* RhIrAl2 (Fm-3m): the RPA on formation and cohesion (on PBEsol's orbitals) formation energy by the RPA -1.04 eV per atom
* LaGdAu (#107): r2SCAN net moment 2.90 μB/atom
* BaPtH6 (R-3): r2SCAN+rVV10 volume 11.7 Å³/atom
* PdGeF8 (#44): r2SCAN net moment 0.00 μB/atom
* W2S3Se (#6), isolated sheet, 1 layer: PBE+D3(BJ) cleavage energy 0.56 J/m2
* K3Nb3O6(BO3)2 (#189): r2SCAN density 3.85 g/cm³, energy above competing phases -10 meV/atom, cohesive energy 6.16 eV/atom
* Cd2AuInTe4 (I-42m): r2SCAN+rVV10 volume 33.6 Å³/atom
* CaZn2Sb2 (#164), -0.5% biaxial strain in the (0001) plane: LDA volume 23.9 Å³/atom; vs measured: unstrained CaZn2Sb2 (P-3m1): volume 25.50 Å³/atom (diffraction)